Q: What does GW (G0W0 from HSE06) give for K2NiF4-type Ba<sub>2</sub>SnO<sub>4</sub> (uniaxial strain ε = -0.5% along [001])?
A: The calculated energy band gap is 5.1 eV.

Q: What does HSE06 give for orthorhombic RbCeTeCl<sub>2</sub> (#63)?
A: The calculated energy band gap is 1.9 eV.

Q: What does HSE06 give for monoclinic K<sub>2</sub>AcPuSe<sub>4</sub> (#10)?
A: The calculated energy band gap is 2.3 eV.

Q: What does HISS give for Fe3B (I-42m) (-2.4% biaxial strain in the (100) plane)?
A: The calculated energy band gap is 0.0 eV.

Task: estimate the r²SCAN result for tetragonal V<sub>4</sub>NiPt<sub>5</sub> (#123).
Answer: calculated energy band gap 0.0 eV

When unstrained B (phase not stated) is measured, the band gap is 1.55 eV (298 K).
Q: What does HSE06 give for α-B (R-3m) (-0.75% uniaxial strain along [11-20])?
A: The calculated energy band gap is 2.1 eV.

Task: estimate the rev-vdW-DF2 result for monoclinic ZrTi<sub>2</sub>SeS<sub>5</sub> (#8) (remark: doubtful: the gap is so narrow that the bands may be crossed or inverted).
Answer: calculated energy band gap 0.1 eV

Task: estimate the HSE06 result for rhombohedral MgMnSe<sub>2</sub> (#166).
Answer: calculated energy band gap 2.4 eV

Task: estimate the HSE06 result for monoclinic CoMn<sub>3</sub>(PO<sub>4</sub>)<sub>4</sub> (#6).
Answer: calculated energy band gap 2.2 eV

Task: estimate the HSE06 result for C18H22N4O8 (P-1).
Answer: calculated energy band gap 2.8 eV

Q: What does HSE06 give for Tl3CrNp2S6 (C2/m)?
A: The calculated energy band gap is 0.9 eV.

Q: What does HSE06 give for triclinic C<sub>9</sub>H<sub>24</sub>Cl<sub>2</sub>N<sub>2</sub>O (#2)?
A: The calculated energy band gap is 6.9 eV.

Q: What does LDA give for trigonal Ti<sub>4</sub>CuNiAl<sub>6</sub> (#164)?
A: The calculated energy band gap is 0.0 eV.

Q: What does GW (G0W0 from r²SCAN) give for Nb2MoO8 (Cmm2)?
A: The calculated energy band gap is 2.5 eV.

Q: What does r²SCAN give for orthorhombic Mn<sub>4</sub>Fe<sub>3</sub>Al (#69)?
A: The calculated energy band gap is 0.0 eV.

Q: What does r²SCAN+rVV10 give for C16H12N2O4PbS (P-1)?
A: The calculated energy band gap is 2.2 eV.

Task: estimate the HSE06 result for tetragonal CdZnSi<sub>2</sub>As<sub>4</sub> (#82).
Answer: calculated energy band gap 1.7 eV

When ZnS0.2Se0.8 (P63mc) is measured, the band gap is 2.84 eV (nanostructure, UV-vis absorption edge).
Task: estimate the HSE06 result for Zn5Se4S (I-4).
Answer: calculated energy band gap 2.6 eV

Task: estimate the rev-vdW-DF2 result for hexagonal YHI<sub>2</sub> (#194).
Answer: calculated energy band gap 2.7 eV

Task: estimate the HSE06 result for CsRb3K2As2 (P3m1).
Answer: calculated energy band gap 0.6 eV

Task: estimate the HSE06 result for monoclinic Li<sub>2</sub>SnTe<sub>3</sub> (#9).
Answer: calculated energy band gap 1.8 eV

Task: estimate the HISS result for tetragonal NaAuZn<sub>2</sub>Sn (#107).
Answer: calculated energy band gap 0.0 eV

Task: estimate the HSE06 result for trigonal NbTiN (#157).
Answer: calculated energy band gap 0.0 eV

Task: estimate the r²SCAN+rVV10 result for hexagonal LiBrO<sub>4</sub>·3H<sub>2</sub>O (#186).
Answer: calculated energy band gap 4.1 eV